{"compound": "Am1 Na2 S3", "space_group": "C2/m, No. 12", "method": "r²SCAN", "energy above the convex hull [meV atom⁻¹]": 28, "E_coh per atom [eV atom⁻¹]": 3.75, "electronic DOS g(E_F) [per eV per atom]": 0.27, "γ_bare [mJ/(mol K²)]": 3.84, "mass density [g/cm^3]": 4.65, "formation energy per atom including spin-orbit coupling [eV atom⁻¹]": -1.582}
{"compound": "Ni2 S3 Se5 W2", "space_group": "P3m1, No. 156", "system": "keeping the Sn2W2S3Se5 lattice", "method": "PBEsol+DMFT", "coefficient of the T-linear term in the electronic heat capacity [mJ/(mol K²)]": 11.05}
{"compound": "Fe2 Ge1 Mn1 N1", "space_group": "I4/mcm, No. 140", "method": "PBEsol+DMFT", "coefficient of the T-linear term in the electronic heat capacity [mJ/(mol K²)]": 24.395}
{"compound": "As3 In1 Ni4 Sr2", "space_group": "P-4m2, No. 115", "method": "r²SCAN", "energy above the convex hull [meV atom⁻¹]": 98, "E_coh per atom [eV atom⁻¹]": 3.92, "electronic DOS g(E_F) [per eV per atom]": 0.66, "γ_bare [mJ/(mol K²)]": 15.7, "mass density [g/cm^3]": 6.97}
{"compound": "amorphous Zn68W20In12 oxide", "method": "r2SCAN+rVV10", "remark": "a learned potential made the glass", "phonon entropy S_ph (T = 300 K) [k_B per atom]": 2.81, "phonon zero-point energy [meV atom⁻¹]": 63.0}
{"compound": "As2 Ga2 In1 N1", "space_group": "Cm, No. 8", "method": "GGA-PBEsol", "min. optical phonon freq. at Γ (imag. as negative) [cm⁻¹]": 53.94, "mean coefficient of linear thermal expansion at T = 300 K [10⁻⁶/K]": 6.372, "Grüneisen γ(300 K)": 0.823, "heat capacity at constant pressure (300 K) [J/(mol K)]": 135.42, "absolute entropy at 298.15 K [J/(mol K)]": 187.44}
{"compound": "Sr2CuAg4Al5", "space_group": "Amm2", "method": "r²SCAN", "energy above the convex hull [meV atom⁻¹]": 17, "E_coh per atom [eV atom⁻¹]": 3.37, "electronic DOS g(E_F) [per eV per atom]": 0.30, "γ_bare [mJ/(mol K²)]": 8.5, "mass density [g/cm^3]": 5.43}
{"compound": "Ir2 O6 Pb1", "space_group": "P-31m, No. 162", "method": "r²SCAN", "energy above the convex hull [meV atom⁻¹]": 73, "E_coh per atom [eV atom⁻¹]": 4.71, "electronic DOS g(E_F) [per eV per atom]": 0.35, "γ_bare [mJ/(mol K²)]": 7.29, "mass density [g/cm^3]": 9.38, "formation energy per atom including spin-orbit coupling [eV atom⁻¹]": -0.920}
{"compound": "Co1 Ni5 Si2", "space_group": "P4/mmm, No. 123", "method": "r2SCAN, harmonic", "upper edge divided by lower edge of the lowest-frequency gap in the r2SCAN phonon spectrum (set to 1 without a gap)": 1, "vibrational zero-point energy at the r²SCAN level [meV atom⁻¹]": 44.1, "vibrational contribution to the entropy at 298 K using the r²SCAN functional [J/(mol K)]": 196.0, "r2SCAN harmonic volumetric specific heat at 298 K [MJ/(m³·K)]": 3.54}
{"compound": "Ga1 Ni2 Pt5 Y2", "space_group": "P4/mbm, No. 127", "method": "r²SCAN", "energy above the convex hull [meV atom⁻¹]": 30, "E_coh per atom [eV atom⁻¹]": 5.75, "electronic DOS g(E_F) [per eV per atom]": 0.60, "γ_bare [mJ/(mol K²)]": 14.1, "mass density [g/cm^3]": 13.64, "formation energy per atom including spin-orbit coupling [eV atom⁻¹]": -0.849}
{"compound": "BaPtSn2Ge", "space_group": "I4mm", "method": "r²SCAN", "energy above the convex hull [meV atom⁻¹]": 1, "E_coh per atom [eV atom⁻¹]": 4.34, "electronic DOS g(E_F) [per eV per atom]": 0.29, "γ_bare [mJ/(mol K²)]": 3.40, "mass density [g/cm^3]": 8.47, "formation energy per atom including spin-orbit coupling [eV atom⁻¹]": -0.704}
{"compound": "Ce6PSe3S2", "space_group": "C2/m", "method": "r²SCAN", "energy above the convex hull [meV atom⁻¹]": 0.0, "E_coh per atom [eV atom⁻¹]": 5.58, "electronic DOS g(E_F) [per eV per atom]": 0.68, "γ_bare [mJ/(mol K²)]": 19.2, "mass density [g/cm^3]": 6.16}
{"compound": "Ti2Rh6B", "space_group": "Fm-3m", "method": "r²SCAN", "energy above the convex hull [meV atom⁻¹]": 0.0, "E_coh per atom [eV atom⁻¹]": 6.09, "electronic DOS g(E_F) [per eV per atom]": 0.56, "γ_bare [mJ/(mol K²)]": 11.79, "mass density [g/cm^3]": 10}
{"compound": "Ga3 Si1 Sr4", "space_group": "Pmm2, No. 25", "method": "r²SCAN", "energy above the convex hull [meV atom⁻¹]": 24, "E_coh per atom [eV atom⁻¹]": 3.05, "electronic DOS g(E_F) [per eV per atom]": 0.71, "γ_bare [mJ/(mol K²)]": 13.44, "mass density [g/cm^3]": 4.02}
{"compound": "Ca2 Ga4 In1 Zn3", "space_group": "P-4m2, No. 115", "method": "r²SCAN", "energy above the convex hull [meV atom⁻¹]": 29, "E_coh per atom [eV atom⁻¹]": 2.63, "electronic DOS g(E_F) [per eV per atom]": 0.28, "γ_bare [mJ/(mol K²)]": 6.5, "mass density [g/cm^3]": 5.63}
{"compound": "Sb1 Sc1 Se3", "space_group": "R3m, No. 160", "method": "r2SCAN+rVV10", "constant-volume heat capacity at 50 K [J/(mol K)]": 47.5, "constant-volume heat capacity at 100 K [J/(mol K)]": 89.5, "constant-volume heat capacity at 200 K [J/(mol K)]": 113.5, "constant-volume heat capacity at 298 K [J/(mol K)]": 119.5, "constant-volume heat capacity at 600 K [J/(mol K)]": 123.5, "constant-volume heat capacity at 1000 K [J/(mol K)]": 124.0}
{"compound": "quartz (SiO2)", "space_group": "P3221, No. 154", "system": "under 1.5 GPa", "method": "PET-OMAD-S (machine-learned potential)", "min. optical phonon freq. at Γ (imag. as negative) [cm⁻¹]": 126.5, "mean coefficient of linear thermal expansion at T = 300 K [10⁻⁶/K]": 10.64, "in-plane (⊥ c) coefficient of linear thermal expansion at 300 K [10⁻⁶/K]": 11.62, "α_c at 300 K [10⁻⁶/K]": 8.696, "Grüneisen γ(300 K)": 0.590, "heat capacity at constant pressure (300 K) [J/(mol K)]": 45.54, "experimental value": "SiO2 (P3121) at ambient pressure: linear thermal expansion coefficient 6.8 10⁻⁶/K (along c, 293 K); SiO2 (low quartz, P3121) at ambient pressure: heat capacity 44.7 J/(mol K) (298 K); SiO2 (quartz, P3121) at ambient pressure: linear thermal expansion coefficient 14 10⁻⁶/K (293 to 473 K), Grüneisen parameter 0.667 (thermal Grüneisen parameter); SiO2 (α-quartz, P3121) at ambient pressure: linear thermal expansion coefficient 13.2 10⁻⁶/K (single crystal, in the basal plane)"}
{"compound": "AgHg2GaS4", "space_group": "I-42m", "method": "r2SCAN, harmonic, at constant volume", "C_v (r2SCAN, harmonic, T = 298 K) [J/(mol K)]": 184.8}
{"compound": "Mn5 Si2", "space_group": "P41212, No. 92", "method": "r²SCAN", "energy above the convex hull [meV atom⁻¹]": 74, "E_coh per atom [eV atom⁻¹]": 3.88, "electronic DOS g(E_F) [per eV per atom]": 0.62, "γ_bare [mJ/(mol K²)]": 10.29, "mass density [g/cm^3]": 6.14, "experimental value": "density 6.353 g/cm³ (low-temperature, Mn5 Si2 type)"}
{"compound": "Co1 Ir1 Ni5", "space_group": "I4mm, No. 107", "method": "PBEsol+DMFT", "coefficient of the T-linear term in the electronic heat capacity [mJ/(mol K²)]": 97.30}
{"compound": "Ge1 Ir1", "space_group": "Pnma, No. 62", "method": "r²SCAN", "V(300 K) [Å³/atom]": 15.77, "density at 300 K [g/cm^3]": 13.95, "bulk modulus K_0 in the static approximation [GPa]": 179, "bulk modulus at 0 K [GPa]": 176, "bulk modulus at 300 K [GPa]": 171, "isobaric heat capacity at 300 K [J/(mol K)]": 48.6, "experimental value": "volume 15.37 Å³/atom (diffraction)"}
{"compound": "stannite Ag2ZnSnTe4", "method": "r2SCAN+rVV10", "constant-volume heat capacity at 50 K [J/(mol K)]": 102.4, "constant-volume heat capacity at 100 K [J/(mol K)]": 160.0, "constant-volume heat capacity at 200 K [J/(mol K)]": 188.0, "constant-volume heat capacity at 298 K [J/(mol K)]": 194.4, "constant-volume heat capacity at 600 K [J/(mol K)]": 198.4, "constant-volume heat capacity at 1000 K [J/(mol K)]": 199.2}
{"compound": "Co1 Rh2", "space_group": "Immm, No. 71", "system": "double counting: fixed, bands: pbesol, kelvin: 600", "method": "PBEsol+DMFT at 600 K with a fixed double counting", "minimum of the magnetic-ion character at the VBM and at the CBM (DMFT, 0 if gapless or if the gap is set by a wide band) [%]": 0.00, "electronic heat capacity coefficient by DMFT [mJ/(mol K²)]": 22.89}
{"compound": "Au3 Ba6 Ni1", "space_group": "P21/c, No. 14", "method": "r²SCAN", "energy above the convex hull [meV atom⁻¹]": 59, "E_coh per atom [eV atom⁻¹]": 3.16, "electronic DOS g(E_F) [per eV per atom]": 0.63, "γ_bare [mJ/(mol K²)]": 14.8, "mass density [g/cm^3]": 6.15, "formation energy per atom including spin-orbit coupling [eV atom⁻¹]": -0.440}